Simulation summary

## Li-Pt-Ga compound Li2PtGa (F-43m)
DFT-PBEsol results
frequency of the lowest Γ-point optical mode (negative values denote imaginary frequencies): 154.8 cm^-1
coefficient of linear expansion at room temperature averaged over the three principal axes: 15.61 ×10⁻⁶ K⁻¹
mean Gruneisen parameter ⟨γ⟩ (300 K): 1.600
Cp(300 K): 89.76 J/(mol K)
S(298.15 K): 113.60 J/(mol K)

## wurtzite CdSe (P63mc)
DFT-PBEsol results
frequency of the lowest Γ-point optical mode (negative values denote imaginary frequencies): 29.81 cm^-1
coefficient of linear expansion at room temperature averaged over the three principal axes: 3.406 ×10⁻⁶ K⁻¹
in-plane (⊥ c) coefficient of linear thermal expansion at room temperature: 3.854 ×10⁻⁶ K⁻¹
mean Gruneisen parameter ⟨γ⟩ (300 K): 0.377
Cp(300 K): 48.18 J/(mol K)
S(298.15 K): 86.56 J/(mol K)
experiment: linear thermal expansion coefficient = 3.8 10⁻⁶/K (300 K), linear thermal expansion coefficient = 4.4 10⁻⁶/K (wurtzite, in the basal plane, 300 K), heat capacity = 48.8 J/(mol K) (300 K), standard entropy = 83.3 J/(mol K) (hexagonal, 298 K)

## thallium copper sulfide (TlCuS) (P4/nmm), element: Cu
a learned potential, harmonic, on a structure that the potential relaxed and DFT didn't results
ω_upper/ω_lower of the lowest phonon gap (MLIP, 1 if none): 1.19
MLIP zero-point energy E_ZPE: 21.5 meV atom⁻¹
MLIP vibrational entropy S_vib at 298 K: 138.9 J/(mol K)
copper phonon band centre from a machine-learned interatomic potential: 95 cm^-1
MLIP-predicted per-axis RMS thermal displacement of Cu atoms at 298 K: 0.157 angstrom
experiment: standard entropy = 132.4 J/(mol K) (298 K, EMF of cells with a Cu+ solid electrolyte)

## B3H13Mg2 (C2)
a learned potential, harmonic, at constant volume, on a structure that the potential relaxed and DFT didn't results
harmonic heat capacity at 298 K by a learned potential: 184 J/(mol K)

## copper nickel cobalt oxide (CuNiCo2O4) (P2/m)
a learned potential, harmonic, at constant volume, on a structure that the potential relaxed and DFT didn't results
harmonic heat capacity at 298 K by a learned potential: 164.0 J/(mol K)

## OsSb2Te (P21/c), element: Sb
r²SCAN+rVV10, harmonic, at constant volume results
r²SCAN-calculated harmonic lattice heat capacity Cv at 298 K: 95.2 J/(mol K)

## Br3ClNa4 (Pm-3m)
PET-OMAD-S (machine-learned potential) results
coefficient of linear expansion at room temperature averaged over the three principal axes: 41.87 ×10⁻⁶ K⁻¹
mean Gruneisen parameter ⟨γ⟩ (300 K): 1.714
Cp(300 K): 206.40 J/(mol K)
S(298.15 K): 336.48 J/(mol K)

## CaMoO4 (I41/amd)
DFT-PBEsol results
frequency of the lowest Γ-point optical mode (negative values denote imaginary frequencies): 69.53 cm^-1
coefficient of linear expansion at room temperature averaged over the three principal axes: 7.947 ×10⁻⁶ K⁻¹
mean Gruneisen parameter ⟨γ⟩ (300 K): 0.864
Cp(300 K): 115.26 J/(mol K)
S(298.15 K): 135.96 J/(mol K)
experiment: CaMoO4 (I41/a): Grüneisen parameter = 0.884 (293 K, Hill average from single-crystal elastic constants), heat capacity = 114.2 J/(mol K) (296.43 K), standard entropy = 121.7 J/(mol K) (298.15 K, low-temperature heat capacity); CaMoO4 (scheelite, I41/a): linear thermal expansion coefficient = 15.9 10⁻⁶/K (polycrystal, 298 to 1123 K, dilatometry)

## CsCl-type CaCd
PET-OMAD-S (machine-learned potential) results
coefficient of linear expansion at room temperature averaged over the three principal axes: 20.12 ×10⁻⁶ K⁻¹
mean Gruneisen parameter ⟨γ⟩ (300 K): 1.449
Cp(300 K): 49.80 J/(mol K)
S(298.15 K): 88.60 J/(mol K)

## tantalum niobium boride (TaNbB2) (P4/mmm)
DFT-PBEsol results
frequency of the lowest Γ-point optical mode (negative values denote imaginary frequencies): 184.0 cm^-1
coefficient of linear expansion at room temperature averaged over the three principal axes: 4.531 ×10⁻⁶ K⁻¹
in-plane (⊥ c) coefficient of linear thermal expansion at room temperature: 4.534 ×10⁻⁶ K⁻¹
linear expansion coefficient α∥c at room temperature: 4.525 ×10⁻⁶ K⁻¹
mean Gruneisen parameter ⟨γ⟩ (300 K): 1.404
Cp(300 K): 72.44 J/(mol K)

## KLaO2 (R-3m)
DFT-PBEsol results
frequency of the lowest Γ-point optical mode (negative values denote imaginary frequencies): 88.81 cm^-1
coefficient of linear expansion at room temperature averaged over the three principal axes: 14.22 ×10⁻⁶ K⁻¹
in-plane (⊥ c) coefficient of linear thermal expansion at room temperature: 9.313 ×10⁻⁶ K⁻¹
linear expansion coefficient α∥c at room temperature: 24.05 ×10⁻⁶ K⁻¹
mean Gruneisen parameter ⟨γ⟩ (300 K): 1.409
Cp(300 K): 91.56 J/(mol K)

## rubidium potassium fluoride (Rb3KF4) (Pm-3m)
PET-OMAD-S (machine-learned potential) results
coefficient of linear expansion at room temperature averaged over the three principal axes: 32.38 ×10⁻⁶ K⁻¹
mean Gruneisen parameter ⟨γ⟩ (300 K): 1.549
Cp(300 K): 200.56 J/(mol K)
S(298.15 K): 316.64 J/(mol K)

## mercury germanide (Hg2Ge) (Fm-3m)
DFT-PBEsol results
frequency of the lowest Γ-point optical mode (negative values denote imaginary frequencies): 66.16 cm^-1
coefficient of linear expansion at room temperature averaged over the three principal axes: 23.01 ×10⁻⁶ K⁻¹
mean Gruneisen parameter ⟨γ⟩ (300 K): 2.170
Cp(300 K): 78.09 J/(mol K)
S(298.15 K): 177.27 J/(mol K)

## strontium cadmium germanide (SrCd2Ge2) (I4/mmm)
PET-OMAD-S (machine-learned potential) results
frequency of the lowest Γ-point optical mode (negative values denote imaginary frequencies): 38.51 cm^-1
coefficient of linear expansion at room temperature averaged over the three principal axes: 20.88 ×10⁻⁶ K⁻¹
mean Gruneisen parameter ⟨γ⟩ (300 K): 1.786
Cp(300 K): 125.75 J/(mol K)
S(298.15 K): 228.50 J/(mol K)

## AsB4N3 (P-43m)
PET-OMAD-S (machine-learned potential) results
coefficient of linear expansion at room temperature averaged over the three principal axes: 4.361 ×10⁻⁶ K⁻¹
mean Gruneisen parameter ⟨γ⟩ (300 K): 1.271
Cp(300 K): 101.44 J/(mol K)
S(298.15 K): 60.144 J/(mol K)

## SeTe3Zn4 (P-43m)
DFT-PBEsol results
coefficient of linear expansion at room temperature averaged over the three principal axes: 8.214 ×10⁻⁶ K⁻¹
mean Gruneisen parameter ⟨γ⟩ (300 K): 0.878
Cp(300 K): 192.96 J/(mol K)
S(298.15 K): 318.96 J/(mol K)
birefringence n∥ − n⊥ relative to the optic axis: 0.000